Simulation summary

Compound; Symmetry; System; Method; Remark; Result; experimental value
SbOF3; P-1; F vacancy, site 2i at 0.4 0.13 0.27; r²SCAN+rVV10 with HSE06 band edges; -; "zero phonon line (hole capture at charge 0) 2.99 eV; relaxation energy (hole capture at charge 0) 1.75 eV; mean phonon energy (hole capture at charge 0) 44 meV; lower bound on the Huang Rhys factor (hole capture at charge 0) 39.8; classical barrier to nonradiative capture (hole capture at charge 0) 0.22 eV; emission peak if radiative (hole capture at charge 0) 1.23 eV"; -
tetragonal Cu2ZnNiTe4 (copper zinc nickel telluride); I-42m, No. 121; -; r²SCAN+rVV10; -; "log moment slope with log volume 6.01; hydrostatic bulk modulus 58.8 GPa"; -
AgScO2; P63/mmc; -; DFT-r2SCAN; -; "electronic permittivity 5.38; ionic permittivity 6.83; refractive index 2.32; birefringence 0.092; reflectance below the gap 0.158; electronic polarisability 7.81 Å³ per formula unit"; -
corundum-type Ti2O3; R-3c, No. 167; -; HSEsol; -; Debye temperature 696 K; Debye temperature = 674 K (corundum, calorimetric)
ZrNbS4; P2/m; -; DFT (LDA); -; density of states within about 0.2 eV of the Fermi level 0.426 states/eV per atom; -
Cd2SiO4; Fddd; electrons; r²SCAN + spin-orbit coupling; -; "Seebeck coefficient at 300 K (doping 1e+18 per cm³) -346 μV/K; Seebeck coefficient at 300 K (doping 1e+19 per cm³) -162 μV/K; Seebeck coefficient at 300 K (doping 1e+20 per cm³) -45 μV/K"; -
tetragonal ZrNi2Ge2 (zirconium nickel germanide); I4/mmm, No. 139; -; DFT-r2SCAN; -; "elastic constant (C11) 228 GPa; elastic constant (C12) 112 GPa; elastic constant (C13) 136 GPa; elastic constant (C33) 246 GPa; elastic constant (C44) 71.2 GPa; elastic constant (C66) 68.3 GPa"; -
triclinic NbSiO4; P1, No. 1; -; DFT-r2SCAN; -; calculated least direct gap 0.56 eV; -
orthorhombic ZnBe2S3 (zinc beryllium sulfide); Fdd2, No. 43; holes; HSE06 + spin-orbit coupling; -; "highest power factor over relaxation time (300 K) 15 ×10¹⁰ W/(m K² s); highest power factor over relaxation time (600 K) 41 ×10¹⁰ W/(m K² s); highest power factor over relaxation time (900 K) 68 ×10¹⁰ W/(m K² s)"; -
triclinic Mn2MgSb4O12; P1, No. 1; -; r²SCAN+U; -; "effective density of valence states at 300 K 4.5e+20 per cm³; distance to the next valence band of its spin 0.22 eV; distance to the valence top of the other spin 0.28 eV"; -
orthorhombic BaCuScTe3 (barium copper scandium telluride); Cmcm, No. 63; electrons; r²SCAN + spin-orbit coupling; The undoped crystal's own electrons and holes change the coefficient by 10 μV/K or more up to 10¹⁸ per cm³ at 300 K, up to 10¹⁹ at 600 K and up to 10²⁰ at 900 K, and the second set's often at heavier doping and lower temperature too. Those values, of which some even have their sign reversed, hang on the gap, and on giving electrons and holes the same relaxation time. r2SCAN usually makes a gap too narrow. HSE06 gives these bands a gap of 0.60 eV; "highest power factor over relaxation time (300 K) 4.0 ×10¹⁰ W/(m K² s); highest power factor over relaxation time (600 K) 11 ×10¹⁰ W/(m K² s); highest power factor over relaxation time (900 K) 21 ×10¹⁰ W/(m K² s)"; -
tetragonal La-Mg compound La2Mg3; P4/mmm, No. 123; -; DFT-r2SCAN; -; "mean Bader charge (La) 0.64 e; mean Bader charge (Mg) -0.43 e"; -
monoclinic Al3Ga4N5AsP; Cm, No. 8; -; mTASK; -; density of states within about 0.4 eV of the Fermi level 0.033 states/eV per atom; -
orthorhombic Pt3In2Sb (platinum indium antimonide); Cmcm, No. 63; -; DFT-r2SCAN; -; "absorption of a small sphere in water (400 to 700 nm) 19 μm²/μm³; absorption of a small sphere in water (700 to 1350 nm) 5.9 μm²/μm³"; -
HfSnS2Se2; C2/m; Cl substituting for S (next to 3 Sn), 1 in 8; DFT (LDA); doubtful: it includes the strain energy of another functional's geometry; substitution energy -0.60 eV; -
rhombohedral MgFeTiP3O12; R3c, No. 161; -; DFT-HSE06; -; sizes of the largest moments within atomic spheres (Fe) 4.04 μB; -
an amorphous solid of 66.8% SiO2, 33.2% Li2O by moles; -; -; r²SCAN+rVV10; a learned potential made the glass; "harmonic heat capacity (500 K) 1.22 J/(g K); harmonic heat capacity (600 K) 1.29 J/(g K)"; -
tetragonal Cr-Pt-Sn compound CrPt12Sn3; P4/mmm, No. 123; -; r²SCAN + spin-orbit coupling; -; "magnetic anisotropy constant 1.89 MJ/m³; magnetic anisotropy energy 3.0 meV per magnetic atom; spin magnetisation 0.15 T"; -
monoclinic Sc-V-Co compound Sc2VCo2; C2/c, No. 15; -; DFT-r2SCAN; -; "site moments (Sc) -0.06 μB; site moments (V) -0.65 μB; site moments (Co) 0.59 μB"; -
Hf2Au/3C-SiC(110) stack; -; -; DFT-r2SCAN; -; interface energy 1.63 J/m²; -
double perovskite NbYSr2O6; -; -; GW (G0W0@r²SCAN); -; calculated band gap 5.42 eV; band gap = 3.9 eV (powder, diffuse reflectance)
monoclinic Cs7Cu7O16; C2/m, No. 12; temperature: 300; Boltzmann equation in r²SCAN+U; -; "mean lattice thermal conductivity in r2SCAN+U at 300 K 0.68 W/(m K); lattice thermal conductivity in its worst direction at 300 K by the Boltzmann equation in r2SCAN+U 0.52 W/(m K); ratio of the best direction's lattice thermal conductivity to the worst's at 300 K by the Boltzmann equation in r2SCAN+U 1.55"; -
monoclinic CuSO4; P21/m, No. 11; 300 K; r²SCAN+rVV10; -; "median free path (heat carriers) 7.6 nm; median speed (heat carriers) 2.0 km/s; median lifetime (heat carriers) 3.3 ps"; -
tetragonal Na2HgO2 (sodium mercury oxide); I4/mmm, No. 139; uniaxially strained by -0.5% along [100]; B3LYP; -; calculated smallest direct gap 3.442 eV; -